DFT results

CoNiPtSi3 (Pm, monoclinic) by GGA-PBEsol => DOS within ~0.4 eV of EF 0.266 states/eV per atom, excess enthalpy over a mechanical mixture of P21/m CoNi2Si3 and P21/m CoPt2Si3 8.806 meV/atom
WO3 (I-42d, tetragonal) by r²SCAN => theoretical band gap Eg 3.15 eV [experimental value: WO3 (monoclinic, P21/c): band gap = 2.8 eV]
chalcopyrite AgAlS2 by r²SCAN => K/μ 3.42, longitudinal sound velocity 5.01 km s⁻¹, shear sound velocity 2.30 km s⁻¹, average speed of sound 2.59 km s⁻¹, θ_Debye 278 K, minimum lattice contribution to the thermal conductivity 0.70 W/(m K)
LuNbS4 (I4_1/a, tetragonal) by TM => conduction-band effective mass 0.89 m₀
Sn2O3 (P21/c), (100) surface by HSE06, as a correction to r²SCAN+rVV10 => surface HSE06 ionization potential 5.65 eV, surface hybrid-functional (HSE06) electron affinity at the most stable facet 3.16 eV
Ti2AlRh (P4/mmm, tetragonal) by GGA-PBEsol => DOS within ~0.2 eV of EF 1.079 states/eV per atom, ⟨vF⟩ 3.283 10⁵ m/s, Voigt–Reuss–Hill shear modulus 33.49 GPa, Young's modulus (Voigt–Reuss–Hill average) 93.84 GPa, elastic tensor component C11 164.0 GPa, elastic tensor component C12 149.9 GPa
Ca2Au7Zn12 (P-3, trigonal) by r²SCAN => N(EF) 0.31 per eV per atom
monoclinic Cu2SiS3 (Cc, monoclinic), +3% isotropic strain within the (001) plane by HSE12 => theoretical direct band gap 2.864 eV, orientationally averaged effective hole mass (harmonic average) 0.973 m₀ [experimental value: unstrained Cu2SiS3 (Cc): band gap = 2.56 eV (powder)]
In6CPN (P-1, triclinic) by r²SCAN => E_form 0.29 eV/atom
Co2MnAl (Fm-3m), dilute In solute by r²SCAN (remark: it replaces Al) => E_sol at the solubility limit 0.94 eV, relaxation volume ΔV_rel 7.7 Å³ per solute atom
LaNbO4 (Pbcn, orthorhombic) by r²SCAN+rVV10 => E_form -3.45 eV/atom
Bi2O2(SeO4) (Ccce) by r²SCAN => root mean square displacement (RMSD) of O along the crystallographic a axis at 298 K 0.108 Å, square root of the b-axis mean-square displacement of O at 298 K 0.103 Å, rms vibrational amplitude of oxygen in the c direction at 298 K 0.105 Å
Ni2HfGa (Fm-3m) by r²SCAN => electron-phonon coupling parameter λep 0.91, percentage of the electron-phonon coupling constant λ from the three lowest branches 71 %, superconducting transition temperature 4.8 K, superconducting Tc from anisotropic theory 5.1 K, Tc^McMillan 5.1 K, Tc (Allen-Dynes) 5.4 K
tetragonal AlInAs2 (100) [zincblende (110)]/monoclinic InGa3N4 (010) [wurtzite (11-20)] junction by r²SCAN+rVV10 => work of separation (WoS) 1.56 J/m2, shortest interatomic distance across the interface 1.82 Å, interface dipole 0.309 eV
CaAu2Zn2Ga2 (R-3m, rhombohedral) by r²SCAN => EFG asymmetry (Ga) 0.00, Ga quadrupolar coupling constant CQ (absolute value) 55.5 MHz, highest Ga NQR frequency 27.7 MHz
Sc2NiGa (Fm-3m, cubic) by r²SCAN => E_form -0.55 eV/atom